1T-SiTe₂; r2SCAN+rVV10 (remark: metallic, and in good metals electrons carry most of the heat); electronic thermal conductivity at 300 K from the Wiedemann–Franz law (PBEsol+SOC): 11 W/(m·K); Pugh's ratio B/G: 2.80; speed of sound (longitudinal): 2.93 km/s; shear sound velocity: 1.44 km/s; Debye velocity: 1.62 km/s; T_Debye: 159 K; lower limit of lattice thermal conductivity: 0.35 W/(m·K)
Os₃Ge₇ (Im3̄m, no. 229), (110) facet; r²SCAN; E_surf: 1.34 J/m2
Sn₆AgBa₂ (P3̄m1, no. 164); r²SCAN; ε2^inter(3 eV): 14; ε2^inter(5 eV): 5.2
CuSc2O (R3m), -3% biaxial strain in the (0001) plane; r2SCAN+rVV10; mean atomic volume: 13.9 Å³ per atom
rhombohedral AlLaO₃ (R3̄c, no. 167); r2SCANh; theoretical band gap: 5.21 eV [observed: band gap 5.6 eV (single crystal, optical measurement)]
C₁₁H₂₃N₃OS₂ (P1̄, no. 2); r2SCAN+rVV10; electron m* at 8° relative to [111̄]: 2.9 m0; electron m* at 21° relative to [11̄1]: 9.2 m0; electron m* at 16° relative to [011]: 27 m0
CuCaO₂ (P2₁/m, no. 11), external pressure of 6 GPa; r²SCAN; near-Fermi-level density of states (DOS, window half-width ≈ 0.2 eV): 0.229 states/eV per atom
Sr3CuFe2O8 (Pmm2); r2SCAN+U; Sr root mean square displacement (1D RMSD) at 298 K: 0.079 Å; Cu root mean square displacement (1D RMSD) at 298 K: 0.069 Å; Fe root mean square displacement (1D RMSD) at 298 K: 0.061 Å; O root mean square displacement (1D RMSD) at 298 K: 0.100 Å
Ga₄Ag₂Mg₃ (C2/m, no. 12); r²SCAN; mean atomic volume: 18.5 Å³ per atom
LiBa₄CuO₁₀C₂ (I4̄2m, no. 121); HSE06; theoretical band gap: 2.69 eV
Cu2NiTeO6 (I212121); r2SCAN+U; depth of the other spin channel's band edge below the valence band maximum: 0.10 eV; conduction band edge splitting ΔEc between spin channels: 0.08 eV
C₈H₁₈Cu₂I₂N₂ (P2₁/c, no. 14); r2SCAN+rVV10; ΔE_hull: 133 meV/atom; cohesive energy of the solid: 4.04 eV per atom; density: 2.57 g/cm3; formation energy with SOC: -0.153 eV per atom
YAsS4 (P-1); r2SCAN+rVV10 (remark: the crystal is unstable); decomposition energy for release of solid S: -0.80 eV per S atom
MgCoNiIn (F-43m); r²SCAN; log-log slope of magnetic moment versus volume: 1.00; incompressibility K: 107 GPa
Ba₄P₂O (Cmce, no. 64); r2SCAN+rVV10 shifted to the HSE06 gap; index of refraction for a-polarized light (589 nm): 3.05; refractive index nb at 589 nm: 3.12; c-axis refractive index at 589 nm: 3.37
imiterite (HgAg₂S₂); r²SCAN; mean atomic volume: 20.8 Å³ per atom [observed: volume 20.34 Å³/atom (diffraction)]
SnZnBa₂ (Fm3̄m, no. 225); r²SCAN; Ba 5p PDOS per atom integrated over occupied states: 6.0; occupied Ba 5p band centre relative to EF: -14.20 eV; Zn 3d PDOS per atom integrated over occupied states: 10; occupied Zn 3d band centre relative to EF: -7.60 eV; Sn 5s PDOS per atom integrated over occupied states: 1.7; occupied Sn 5s band centre relative to EF: -6.62 eV
Ba5In2Sn5 (C2/m); r²SCAN; Fermi-level density of states g(EF) in the presence of SOC: 0.19 per eV per atom
Ni₄HfSc₂Si₄ (Immm, no. 71); r²SCAN; ΔHf: -0.85 eV per atom
In₄As₃P (Pmm2, no. 25), Ca interstitial (Caᵢ); r2SCAN+rVV10 (remark: may include the filling of a band); Eb of one added Ca atom: -0.67 eV; insertion voltage for a single Ca atom: -0.33 V
Ca₄SrBa (F4̄3m, no. 216); r²SCAN; electric field gradient Vzz at Ba: 0.00 ×10²¹ V/m²; electric field gradient Vzz at Sr: 0.00 ×10²¹ V/m²
SrB5O7F3 (Cmc21); r²SCAN; elastic stiffness constant C11: 201 GPa; elastic stiffness constant C12: 3.4 GPa; elastic stiffness constant C13: 11.3 GPa; elastic stiffness constant C22: 86.1 GPa; elastic stiffness constant C23: 7.1 GPa; elastic stiffness constant C33: 59.7 GPa
PbLa₂SrO₆ (R3̄, no. 148); SevenNet-l3i5 (machine-learned potential) (remark: without LO-TO splitting); top zone-centre optical mode: 526 cm^-1
Bi₂ZnNi₉ (P4/mmm, no. 123); vdW-DF2; magnetic moment: 0.04 μB/atom